delta-Y2S3 (#11); r²SCAN; rigidity modulus 34 GPa; Young's modulus 87 GPa
tetragonal Cr3Pt12Al (#123); PET-OMat-S (machine-learned potential); cell volume per atom 15 Å³ per atom
orthorhombic EuAuCd (#62); r²SCAN; elastic tensor component C11 79.7 GPa; elastic tensor component C12 47.1 GPa; elastic tensor component C13 36.4 GPa; elastic tensor component C22 83.7 GPa; elastic tensor component C23 52.8 GPa; elastic tensor component C33 93.1 GPa
trigonal BiOF (#156); HSE06+D3; lowest Γ-point phonon frequency excluding acoustic modes (imaginary reported as negative) 95.01 cm⁻¹
tetragonal Nb4CrCN4 (#107); r²SCAN; magnetic moment per atom 0.3 Bohr magnetons per atom
tetragonal Ni9InGa2 (#123); r²SCAN; bulk elastic modulus 192 GPa
rhombohedral Cu3InSnSe2 (#166); HSE; cell volume per atom 20 Å³ per atom
tetragonal Y4Ag3Au(104) surface (#123), top layer Y4Ag3Au, then Y4Ag3Au; r²SCAN; out-of-plane displacement of outer yttrium atoms (positive away from the slab centre) 0.00 Å; out-of-plane displacement of outer gold atoms (positive away from the slab centre) -0.40 Å
Pb2SiSe4 (P21/c); r²SCAN+rVV10; equilibrium crystal shape (ECS) elongation 1.01; particle flatness (Wulff model) 1.5; surface area fraction of the dominant form on the equilibrium crystal shape 36 %; Wulff-shape surface energy Σγ_hkl A_hkl/ΣA_hkl 0.31 J/m^2; formation energy ΔEf for a 5 nm crystallite -0.541 eV per atom; sphericity of the Wulff shape 0.875
hexagonal Nd5Bi3 (#193); r²SCAN+rVV10; bulk elastic modulus 61 GPa
cubic BaS (100) on cubic YNiBi (100); r²SCAN+rVV10; work of interfacial separation 1.32 J/m^2; closest atomic contact across the interface 2.46 Å; interfacial dipole energy -1.79 eV
Pr2Ti2O5S2 (I4/mmm), holes; HSE; S (900 K, doping 1e+18 cm⁻³) 687 μV/K; S (900 K, doping 1e+19 cm⁻³) 489 μV/K; S (900 K, doping 1e+20 cm⁻³) 294 μV/K; S (900 K, doping 1e+21 cm⁻³) 134 μV/K
interface between Ni2Si and Si (110), with Sc segregation; r²SCAN with HSE06 band edges (remark: this method failed its lab check); Schottky barrier to the conduction band 0.41 eV; Schottky barrier to the valence band 0.71 eV
monoclinic BiScO3 (#14); r²SCAN; nearest-neighbour Sc–O distance 2.05 Å; nearest-neighbour Bi–O distance 2.14 Å
monoclinic GdMoO4F (#14); r²SCAN; energy above the hull (EAH) 0.0 meV atom⁻¹; cohesive energy per atom 6.16 eV per atom; mass density 5.52 g/cc
tetragonal Ba2YTaO6, positive charge carriers (holes); r²SCAN+SOC; S (300 K, doping 1e+18 cm⁻³) 774 μV/K; S (300 K, doping 1e+19 cm⁻³) 576 μV/K; S (300 K, doping 1e+20 cm⁻³) 377 μV/K; S (300 K, doping 1e+21 cm⁻³) 183 μV/K
cubic Rb2PdH6 (#225), +1.6% strain along [110], no Poisson relaxation; HSE06+BSE; spectral position of the lowest-energy bright exciton 3.830 eV; refractive index at 589 nm including excitonic effects 1.965
SrCu4Sn2 (I4/mcm); HSE; cell volume per atom 19 Å³ per atom
orthorhombic ordered ZnTe0.8S0.2 (#44), N_S defect; HSE; (0/-1) charge transition level above the VBM 0.05 eV; (0/-1) charge transition level below the CBM 1.92 eV
orthorhombic DySnGe (#63); r²SCAN; N(EF) with SOC 0.40 per eV per atom
CdTe (P6422); SevenNet-l3i5 (machine-learned potential); bulk elastic modulus 41 GPa [expt.: CdTe (F-43m): bulk modulus = 42.4 GPa]
tetragonal CaCu2Ge2 (#139); r²SCAN; volume-normalised absorption cross-section of a small spherical particle in water over 400–700 nm 17 μm²/μm³; volume-normalised absorption cross-section of a small spherical particle in water over 700–1350 nm 11 μm²/μm³
trigonal BeCdZnTe3 (#156), neutral Cd_Zn defect, 24-atom host supercell, chemical potentials taken from the elemental phases; HSE; energy of formation 0.2 eV
tetragonal Pt4AuZn5 (#123); r²SCAN; mean Pt Bader volume 18.3 Å^3; mean Au Bader volume 19.5 Å^3; mean Zn Bader volume 10.4 Å^3